Calculated properties

r²SCAN+rVV10 gives PdAsTe4 in P2/m a formation energy of -0.10 eV per atom. HSE06 gives the zirconium aluminum carbide Zr5AlC2 in #187 (remark: doubtful: it includes the strain energy of another functional's geometry) a formation energy of -0.67 eV per atom. PBEsol predicts that AgYBaSTe2 in #63 has a formation energy of -1.42 eV per atom. r²SCAN+rVV10 predicts that Sb4Si2Te13 in #3 (spin polarization neglected) has a formation energy of -0.07 eV per atom. PET-OMat-S (machine-learned potential) gives intermetallic Pd4Cu3Sn2 in #12 a formation energy of -0.34 eV per atom. SCAN predicts that xenotime thulium(III) phosphate has a formation energy of -3.35 eV per atom. When TmPO4 (I41/amd) is measured, the formation enthalpy is -1965 kJ/mol (powder, 298.15 K, oxide-melt solution calorimetry). r²SCAN+rVV10 predicts that intermetallic TiCu2Ga in #123 has a formation energy of -0.17 eV per atom. MS0 gives Fe2As2N3Br3 in P1 (remark: doubtful: it includes the strain energy of another functional's geometry) a formation energy of 0.12 eV per atom. r2SCAN predicts that intermetallic La4MgSn12 in #229 has a formation energy of -0.50 eV per atom. r2SCAN predicts that the magnesium zirconium carbide Mg3Zr5C in #193 has a formation energy of -0.09 eV per atom. HSE06 gives MgKBO3 in #198 a formation energy of -2.51 eV per atom. r2SCAN gives the yttrium nickel gallium silicide Y2Ni4GaSi3 in #115 a formation energy of -0.82 eV per atom. HSE06 predicts that Sn2MgS2Se in #71 has a formation energy of -0.68 eV per atom. MACE-MPA-0 (machine-learned potential) predicts that Nb2W in I4/mmm has a formation energy of -0.04 eV per atom. vdW-DF3-opt2 gives intermetallic MgSc2Ti in #123 a formation energy of 0.00 eV per atom. r2SCAN predicts that intermetallic La4YMg2 in #166 has a formation energy of -0.02 eV per atom. r2SCAN gives intermetallic LaNi2Ga2 in #139 a formation energy of -0.55 eV per atom. B3LYP predicts that NaNbO3 (sodium metaniobate) in #167 has a formation energy of -2.76 eV per atom. In the lab, NaNbO3 (Pbcm) shows a formation enthalpy of -1315.9 kJ/mol (298 K). r2SCAN predicts that RbAg3CdC6N6 in #149 has a formation energy of 0.21 eV per atom. r2SCAN gives CoRh2Ir in I4/mmm a formation energy of 0.01 eV per atom. r2SCAN gives the lithium radium americium oxide LiRa2AmO6 in #225 a formation energy of -2.45 eV per atom. r2SCAN gives NbMoCo in Fddd a formation energy of 0.03 eV per atom. r2SCAN gives Sr3CuAu in C2/m a formation energy of -0.32 eV per atom. r2SCAN predicts that the copper indium hafnium selenide CuInHfSe4 in #74 has a formation energy of -0.93 eV per atom. PBEsol predicts that Cu3Ge (tricopper germanide) in #194 has a formation energy of -0.03 eV per atom. r2SCAN predicts that the iron gallium antimonide Fe3GaSb2 in #191 has a formation energy of 0.11 eV per atom. r²SCAN+D4 gives the bismuth molybdenum oxide Bi2Mo2O9 in #14 a formation energy of -1.89 eV per atom. r²SCAN+U predicts that a randomly substituted solid solution of V0.75Ti0.25O2 in #62 has a formation energy of -2.61 eV per atom. PBEsol gives HfNb4N5 in C2/m a formation energy of -1.38 eV per atom. optB88-vdW predicts that Rb2CuCl4 (rubidium tetrachlorocuprate(II)) in #64 has a formation energy of -1.61 eV per atom. rev-vdW-DF2 gives K3B6O10Br in #160 a formation energy of -2.47 eV per atom. rev-vdW-DF2 predicts that Laves phase CsBi2 in Fd-3m has a formation energy of -0.40 eV per atom.